Computed values

* AgSn₅ (Cmmm, no. 65): DFT-r2SCAN mean atomic volume 26.2 Å3/atom
* HgIn2TiS6 (I41/amd): r²SCAN+rVV10 mean atomic volume 22.8 Å3/atom
* In₂B₂PAs₃ (Cm, no. 8): DFT-r2SCAN mean atomic volume 19.7 Å3/atom
* Y3Rh7P4 (C2/m): DFT-r2SCAN mean atomic volume 15.7 Å3/atom
* cesium hexachloroniobate(V) (CsNbCl₆) (C2/c, no. 15): r²SCAN+rVV10 mean atomic volume 28.1 Å3/atom
* UN2 (Fm-3m): DFT-r2SCAN mean atomic volume 12.2 Å3/atom [expt.: volume 12.40 Å³/atom (diffraction)]
* Sc3O4I (Cmcm): DFT-r2SCAN mean atomic volume 14.7 Å3/atom
* NaFe2IO6 (R3): DFT-r2SCAN mean atomic volume 12.0 Å3/atom
* NbSn2Bi (P4/nmm): r²SCAN+rVV10 mean atomic volume 27.6 Å3/atom
* AuCd2AlSe4 (I-42m): DFT-r2SCAN mean atomic volume 26.5 Å3/atom
* Cd3ZnTe2Se2 (Pmn21): r²SCAN+rVV10 mean atomic volume 29.7 Å3/atom
* Y₃TiPt₁₂ (P4/mmm, no. 123): DFT-r2SCAN mean atomic volume 16.6 Å3/atom
* AgZn8Ga6 (R-3): DFT-r2SCAN mean atomic volume 16.9 Å3/atom
* La₃RuSn (Fmmm, no. 69): DFT-PBEsol mean atomic volume 27.0 Å3/atom
* Ni₂CuGa₃ (P-3m1, no. 164): DFT (LDA) mean atomic volume 11.8 Å3/atom
* Na₃MgIn₃Cl₈ (R-3m, no. 166): r²SCAN+rVV10 mean atomic volume 26.8 Å3/atom
* Mg₃Zn₄Te₇ (Cm, no. 8): SevenNet-l3i5 (machine-learned potential) mean atomic volume 31.7 Å3/atom
* FrKN₄ (I4₁/amd, no. 141): DFT-r2SCAN mean atomic volume 23.4 Å3/atom
* BaCaZrSnO₆ (F-43m, no. 216): DFT-r2SCAN mean atomic volume 13.9 Å3/atom
* AcCd₂BiO₆ (R3, no. 146), R3 atomic arrangement with 71% mixed pairs: DFT-HSE06 mean atomic volume 15.2 Å3/atom
* Li₃PaHf₂Se₆ (C2/m, no. 12): DFT-r2SCAN mean atomic volume 21.1 Å3/atom
* hexagonal divanadium nitride: DFT-r2SCAN mean atomic volume 10.3 Å3/atom
* TaRh6Al5 (Cmmm): MACE-MPA-0 (machine-learned potential) mean atomic volume 14.0 Å3/atom
* K₄GeBr₆ (P4/mnc, no. 128): r²SCAN+rVV10 mean atomic volume 31.6 Å3/atom
* Ti₂W₃ (R-3m, no. 166): PET-OMAD-S (machine-learned potential) mean atomic volume 15.6 Å3/atom
* BeCu₂GeTe₄ (I-4, no. 82): DFT-HSE06 mean atomic volume 25.6 Å3/atom
* MgAuB4 (P6/mmm), 1 + 1 superlattice: DFT-r2SCAN mean atomic volume 10.0 Å3/atom
* LaSeO₃F (P-1, no. 2), uniaxial [001] strain of -1.5%: SevenNet-0 (machine-learned potential) mean atomic volume 19.7 Å3/atom
* Mg(BF₄)F (C2/c, no. 15): DFT-r2SCAN mean atomic volume 11.6 Å3/atom
* CuCdF4 (I4/mcm): DFT-r2SCAN mean atomic volume 12.2 Å3/atom [expt.: volume 12.21 Å³/atom (293 K, diffraction)]
* Cs₂BaClI₃ (Immm, no. 71): DFT-PBEsol mean atomic volume 53.7 Å3/atom
* RbKCrO4 (P21/m): DFT-r2SCAN mean atomic volume 17.5 Å3/atom